First-principles data

When HfZrTiN3 (I4mm) is calculated with RPBE, the average DOS within approximately ±0.2 eV of the Fermi level is 0.345 states/eV per atom.

We ran r2SCAN on body-centered cubic Ta ((001) plane strained biaxially by +2%) and found that its average DOS within approximately ±0.2 eV of the Fermi level is 1.290 states/eV per atom, its average electron speed at the Fermi level is 5.953 10⁵ m/s, its unscreened plasma energy averaged over polarisation directions is 8.624 eV, its free-carrier plasma energy in the ab plane is 8.430 eV, its bare c-axis plasma frequency ω_p,c is 8.999 eV and its direction-averaged resistivity scaling figure of merit (ρ_0λ) is 4.436 10⁻¹⁶ Ω m². Experiment gives unstrained Ta (Im-3m) a plasma energy of 7.2 eV (295 K, Drude fit) and a plasma energy of 6.2 eV.

We ran AM05 on NbWMo2 (Cmmm) and found that its average DOS within approximately ±0.2 eV of the Fermi level is 0.451 states/eV per atom and its average electron speed at the Fermi level is 7.501 10⁵ m/s.

We ran PBEsol on LaAlSi (P-6m2) (lattice fixed to that of SrAlSi) (remark: doubtful) and found that its average DOS within approximately ±0.2 eV of the Fermi level is 0.295 states/eV per atom.

When α-Hf is calculated with r2SCAN, the average DOS within approximately ±0.2 eV of the Fermi level is 0.658 states/eV per atom and the average electron speed at the Fermi level is 4.647 10⁵ m/s.

When TiWGe2 (P4mm) is calculated with PBEsol, the average DOS within approximately ±0.2 eV of the Fermi level is 0.510 states/eV per atom, the average electron speed at the Fermi level is 4.872 10⁵ m/s, the arithmetic mean of the Voigt and Reuss shear moduli is 93.86 GPa, the aggregate Young's modulus Y (VRH) is 238.4 GPa, the second-order elastic constant C11 is 262.2 GPa and the second-order elastic constant C12 is 111.3 GPa.

We ran PBEsol on Sb2GaP2As (I-4m2) (lattice fixed to that of In2GaP2As) and found that its average DOS within approximately ±0.2 eV of the Fermi level is 0.480 states/eV per atom.

We ran PBE on the (11-20) facet of CoNiSi4 (R-3m) (film thickness 7.5 Å) and found that its average DOS within approximately ±0.2 eV of the Fermi level is 0.384 states/eV per atom.

We ran PBE on rock-salt CdO ((111) plane strained biaxially by -0.75%) (remark: doubtful) and found that its average DOS within approximately ±0.2 eV of the Fermi level is 0.038 states/eV per atom.

When YB2 (P6/mmm) (on the lattice of ScB2) is calculated with r2SCAN, the average DOS within approximately ±0.2 eV of the Fermi level is 0.327 states/eV per atom, the average electron speed at the Fermi level is 5.727 10⁵ m/s, the unscreened plasma energy averaged over polarisation directions is 5.647 eV, the free-carrier plasma energy in the ab plane is 5.923 eV, the bare c-axis plasma frequency ω_p,c is 5.053 eV and the direction-averaged resistivity scaling figure of merit (ρ_0λ) is 9.971 10⁻¹⁶ Ω m².

We ran RPBE on fluorite-type NbH2 (Fm-3m) (-1.2% uniaxial deformation along [001]) and found that its average DOS within approximately ±0.2 eV of the Fermi level is 0.325 states/eV per atom, its average electron speed at the Fermi level is 5.491 10⁵ m/s, its unscreened plasma energy averaged over polarisation directions is 6.053 eV, its free-carrier plasma energy in the ab plane is 6.114 eV, its bare c-axis plasma frequency ω_p,c is 5.928 eV and its direction-averaged resistivity scaling figure of merit (ρ_0λ) is 7.959 10⁻¹⁶ Ω m².

When VPdSi (P4/nmm) (lattice fixed to that of TiPdSi) is calculated with PW91, the average DOS within approximately ±0.2 eV of the Fermi level is 1.064 states/eV per atom.

When TiWRuAl (F-43m) is calculated with AM05, the average DOS within approximately ±0.2 eV of the Fermi level is 1.246 states/eV per atom and the average electron speed at the Fermi level is 2.929 10⁵ m/s.

When Ba (Im-3m) is calculated with LDA, the average DOS within approximately ±0.2 eV of the Fermi level is 1.229 states/eV per atom, the average electron speed at the Fermi level is 3.944 10⁵ m/s, the unscreened plasma energy averaged over polarisation directions is 3.562 eV and the direction-averaged resistivity scaling figure of merit (ρ_0λ) is 20.09 10⁻¹⁶ Ω m².

When hcp Cd (P63/mmc) (-0.8% uniaxial strain along [0001]) is calculated with PBE, the average DOS within approximately ±0.2 eV of the Fermi level is 0.262 states/eV per atom, the average electron speed at the Fermi level is 12.82 10⁵ m/s, the unscreened plasma energy averaged over polarisation directions is 7.779 eV, the free-carrier plasma energy in the ab plane is 7.627 eV, the bare c-axis plasma frequency ω_p,c is 8.074 eV and the direction-averaged resistivity scaling figure of merit (ρ_0λ) is 12.27 10⁻¹⁶ Ω m².

We ran RPBE on IrCu (P-6m2) and found that its average DOS within approximately ±0.2 eV of the Fermi level is 1.237 states/eV per atom, its average electron speed at the Fermi level is 2.949 10⁵ m/s, its unscreened plasma energy averaged over polarisation directions is 5.939 eV, its free-carrier plasma energy in the ab plane is 6.772 eV, its bare c-axis plasma frequency ω_p,c is 3.755 eV and its direction-averaged resistivity scaling figure of merit (ρ_0λ) is 6.940 10⁻¹⁶ Ω m².

We ran PBEsol on YPt5 (P6/mmm) (on the lattice of YCu5) and found that its average DOS within approximately ±0.2 eV of the Fermi level is 0.609 states/eV per atom, its unscreened plasma energy averaged over polarisation directions is 6.280 eV, its free-carrier plasma energy in the ab plane is 5.459 eV, its bare c-axis plasma frequency ω_p,c is 7.661 eV, its direction-averaged resistivity scaling figure of merit (ρ_0λ) is 7.802 10⁻¹⁶ Ω m² and its in-plane ρλ product is 10.11 10⁻¹⁶ Ω m².

We ran PBE on NiCuSn2 (P-3m1) (on the lattice of AuCuSn2) and found that its average DOS within approximately ±0.2 eV of the Fermi level is 0.569 states/eV per atom and its average electron speed at the Fermi level is 6.610 10⁵ m/s.

When L10 NiFe (+2.4% (001) biaxial strain, out-of-plane dimension fixed) is calculated with PBEsol, the average DOS within approximately ±0.2 eV of the Fermi level is 0.655 states/eV per atom, the average electron speed at the Fermi level is 4.579 10⁵ m/s, the spin polarisation near the Fermi level is -47.64 %, the largest atomic spin magnetic moment is 2.623 μ_B, the energy relative to the unstrained structure is 16.09 meV atom⁻¹ and the avg. in-plane stress (+ = tension) is 9.650 GPa. When unstrained Fe0.5Ni0.5 (alloy, Fm-3m) is measured, the ordered moment is 2.6 μB (for Fe, neutron diffraction and magnetometry).

We ran LDA on HfTiGe2 (P4/mmm) and found that its average DOS within approximately ±0.2 eV of the Fermi level is 0.287 states/eV per atom and its average electron speed at the Fermi level is 3.529 10⁵ m/s.

When hexagonal ReB2 (P63/mmc) is calculated with PBE, the average DOS within approximately ±0.2 eV of the Fermi level is 0.213 states/eV per atom.

We ran PBE on MoW2 (P-3m1) and found that its average DOS within approximately ±0.2 eV of the Fermi level is 0.506 states/eV per atom and its average electron speed at the Fermi level is 7.611 10⁵ m/s.

We ran r2SCAN on Nb2CGa (P6_3/mmc) (lattice fixed to that of Nb2CP) and found that its average DOS within approximately ±0.2 eV of the Fermi level is 0.352 states/eV per atom.

We ran PBE on NbRuRhGa (P4mm) and found that its average DOS within approximately ±0.2 eV of the Fermi level is 0.709 states/eV per atom and its average electron speed at the Fermi level is 3.727 10⁵ m/s.

We ran GFN1-xTB (tight binding) on SnSi4Ge5 (R3m) (remark: doubtful: the k-mesh, or the interpolation on it, may be too coarse) and found that its average DOS within approximately ±0.2 eV of the Fermi level is 0.064 states/eV per atom.

We ran SCAN on MoWC2 (R-3m) and found that its average DOS within approximately ±0.2 eV of the Fermi level is 0.553 states/eV per atom and its average electron speed at the Fermi level is 6.494 10⁵ m/s.

We ran PBE on purple plague (AuAl2) and found that its average DOS within approximately ±0.2 eV of the Fermi level is 0.303 states/eV per atom and its average electron speed at the Fermi level is 10.89 10⁵ m/s.

When FeRhGe (P-62m) is calculated with PBEsol, the average DOS within approximately ±0.2 eV of the Fermi level is 0.710 states/eV per atom, the spin polarisation near the Fermi level is -61.32 % and the largest atomic spin magnetic moment is 2.662 μ_B.

We ran PBE on fcc Ir (+3% (001) biaxial strain, out-of-plane dimension fixed) and found that its average DOS within approximately ±0.2 eV of the Fermi level is 0.996 states/eV per atom, its average electron speed at the Fermi level is 7.389 10⁵ m/s, its unscreened plasma energy averaged over polarisation directions is 10.14 eV, its free-carrier plasma energy in the ab plane is 10.21 eV, its bare c-axis plasma frequency ω_p,c is 10.02 eV and its direction-averaged resistivity scaling figure of merit (ρ_0λ) is 3.802 10⁻¹⁶ Ω m². When Ir (Fm-3m) is measured, the product of resistivity and mean free path is 3.8 10⁻¹⁶ Ω m² (film, 295 K, by Fuchs' model, Fuchs-Sondheimer fit of resistivity against thickness).

We ran LDA on Au (Fm-3m) and found that its average DOS within approximately ±0.2 eV of the Fermi level is 0.279 states/eV per atom and its average electron speed at the Fermi level is 13.46 10⁵ m/s.

We ran r2SCAN+SOC on Heusler MgNi2In (Fm-3m) and found that its average DOS within approximately ±0.2 eV of the Fermi level is 0.586 states/eV per atom and its average electron speed at the Fermi level is 5.766 10⁵ m/s.

When L10 TiAl ((001) plane strained biaxially by -1.5%) is calculated with r2SCAN, the average DOS within approximately ±0.2 eV of the Fermi level is 0.775 states/eV per atom, the average electron speed at the Fermi level is 4.210 10⁵ m/s, the unscreened plasma energy averaged over polarisation directions is 5.129 eV, the free-carrier plasma energy in the ab plane is 5.361 eV, the bare c-axis plasma frequency ω_p,c is 4.630 eV and the direction-averaged resistivity scaling figure of merit (ρ_0λ) is 8.874 10⁻¹⁶ Ω m².